At the PBEsol level, cubic NaPd2 [Fd-3m, cubic] shows an intrinsic resistivity at 300 K of 10 μΩ·cm.

At the r2SCAN level, Hf2NbN3 [P-3m1] shows a magnetic moment of 0.0 Bohr magnetons per atom.

At the PBEsol level, orthorhombic Hf3NbTc2Ge3 [Amm2, orthorhombic] shows a mass density of 11.56 g/cc and a DOS at the Fermi level of 0.85 per eV per atom.

At the r2SCAN level, monoclinic Lu3GaZr2F20 [C2, monoclinic] (remark: without LO-TO splitting) shows an ω_max(Γ) of 667 cm-1.

According to PBE+D3, tetragonal CdZn4Se5 [I-4m2, tetragonal] ((100) plane strained biaxially by -1%) has a calculated band gap of 1.0 eV. As measured, Cd0.2Zn0.8Se (alloy, zincblende, F-43m) has a band gap of 2.37 eV (film, 300 K, spectroscopic ellipsometry).

At the vdW-DF2 level, hexagonal RhAl3 [P-6m2, hexagonal] shows a lowest optical phonon frequency at Γ (imaginary shown as negative) of 83.99 cm-1.

According to PET-OMAD, beta-B2O3 [Cmc2_1, orthorhombic] has a MLIP-predicted thermal pressure coefficient αK_T at 300 K of 4.92 MPa/K.

According to r2SCAN+rVV10 with independent particles and G0W0's gap, at long wavelengths, orthorhombic Sr2BN2Cl [Pnma, orthorhombic] (gap: G0W0, wavelength: 589, thickness: 500) has an independent-particle refractive index in the long-wavelength limit of 1.80 and a long-wavelength birefringence in the independent-particle approximation of 0.116.

At the r2SCAN+rVV10 level, monoclinic InHfBr3F2 [Cm, monoclinic] shows an enthalpy of formation of -2.2 eV/atom.

At the GW (G₀W₀@PBE) level, trigonal InGaAlN3 [P3m1, trigonal] shows a calculated direct band gap of 1.677 eV.

According to EAM (force field), cubic W3Ni [Pm-3m, cubic] has a lowest optical phonon frequency at Γ (imaginary shown as negative) of 108.4 cm-1.

According to PBEsol, NaTl-type LiAl has an enthalpy of formation of -0.2 eV/atom. In the lab, it shows a formation enthalpy of -48.6 kJ/mol (experimental value quoted from Barin's thermochemical tables).

At the PBE level, B1 SrS ((001) plane strained biaxially by +1.2%) shows a reciprocal of the direction-averaged inverse hole effective mass of 0.531 m_0.

At the PBEsol level, trigonal Ga2AlP2Sb [P3m1, trigonal] shows an a of 4.011 angstrom, a cell parameter along the c axis of 9.845 angstrom, a mass density of 4.239 g/cc and a nearest-neighbor distance averaged over all atoms of 2.403 angstrom.

According to r2SCAN+U, cubic FrRbV2F6 [Fm-3m, cubic] has a mass density of 5.60 g/cc and a formation energy with respect to competing phases of 14 meV atom⁻¹.

According to r2SCAN+rVV10, Si10N13 [P-6] has an enthalpy of formation of -1.2 eV/atom.

At the PBEsol level, Ti2CN [R-3m] shows an average volume per atom of 10 Å³ per atom.

According to PBEsol+DMFT at 600 K with a fixed double counting, paramagnetic, CoPt5P [P4/mmm] (double counting: fixed, kelvin: 600) has a DMFT bandgap Eg in the PM phase of 0.0 eV, a DMFT mass enhancement of 4.7, a γ per formula unit (DMFT) of 113.4 mJ/(mol K²), a largest long-lived local moment of the paramagnet along a single axis from dynamical mean-field theory of 1.7 μ_B and a largest single-axis instantaneous local moment from dynamical mean-field theory of 1.94 μ_B.

At the PBEsol level, TiNbN [P3m1] shows a lowest optical phonon frequency at Γ (imaginary shown as negative) of 175.7 cm-1, a ρab (phonon-limited, 300 K) of 42.51 μΩ·cm, a c-axis resistivity due to electron-phonon scattering at 300 K of 28.37 μΩ·cm, an EPC constant λ of 0.220 and an electron mean free path (EMFP) at 300 K of 9.424 nm.

According to r2SCAN+rVV10, tetragonal Ba2InO3Cl [P4/nmm, tetragonal] has an enthalpy of formation of -2.7 eV/atom.

At the BEEF-vdW level, β1-Ni3Si shows a magnetic moment of 0.0 Bohr magnetons per atom.

At the r2SCAN+rVV10 level, rhombohedral YInS2 [R-3m, rhombohedral] shows an average volume per atom of 25 Å³ per atom.

At the r2SCAN level, orthorhombic Sr2HgAs2 [Ibam, orthorhombic] shows a calculated band gap of 0.2 eV.

At the r2SCAN level, hexagonal BaZnBe2O4 [P-62c, hexagonal] shows an average volume per atom of 12 Å³ per atom.